DFT results

| compound | space group | case | experiment | functional | remark | result |
|---|---|---|---|---|---|---|
| NaNiAsO4 | R-3 | - | - | r2SCAN+U | - | average volume per atom 13.4 Å³ per atom |
| Ta6Ni8Be15 | Fm-3m | Cu interstitial defect (Cu_i) | - | r²SCAN | - | binding energy of an extra copper atom to the host lattice -3.29 eV; relaxation volume of one Cu interstitial 19.6 Å^3; Δμ_tot of the cell upon incorporation of a single Cu atom 0.00 μ_B |
| La2Re2I | P63/mmc | - | - | r2SCAN+rVV10 | - | average volume per atom 28.5 Å³ per atom |
| InGaP2 | P3m1 | +1.2% uniaxial strain along [0001] | - | PW91 | - | average volume per atom 23.9 Å³ per atom |
| MgZnO2 | R-3m | +4.5% biaxial strain in the (0001) plane | - | GGA-PBEsol | - | average volume per atom 10.1 Å³ per atom |
| Si2As2O | Cmc21 | - | - | GGA-PBEsol | without LO-TO splitting | top zone-centre optical mode 854 cm⁻¹ |
| La2RhN3 | Immm | - | - | PBEsol with the coupling to phonons | - | Sommerfeld constant γ 8.30 mJ/(mol K²) |
| CsFeO2 | Ima2 | - | CsFeO2 (Pbca): ordered moment = 3.9 μB (for Fe, neutron powder diffraction) | r2SCAN+U+rVV10 | - | maximum magnetic moment on an individual atom 3.66 μ_B; magnetization 0.00 T; energy gain of the FM state over the most stable alternative spin configuration -354 meV per magnetic atom |
| YNi2Al5 | Immm | - | - | GGA-PBE | - | net magnetization 0.00 μB/atom |
| Li2PtIn | F-43m | - | - | LDA | - | density of electronic states g(E) within roughly 0.2 eV on either side of the Fermi level 0.344 states/eV per atom; Fermi velocity averaged over the Fermi surface 9.004 10⁵ m/s |
| CoTiS2 | P-3m1 | (0001) surface plane | - | r²SCAN | - | work function 5.81 eV |
| Nb2Si2C3 | I4/mmm | - | - | GGA-PBEsol | - | calculated density 5.905 g/cc; mean distance to the closest neighbouring atom 2.081 Å; cell length a 4.213 Å; unit-cell edge length c 8.809 Å; Si-site bond length averaged over the 5 nearest neighbours 2.099 Å |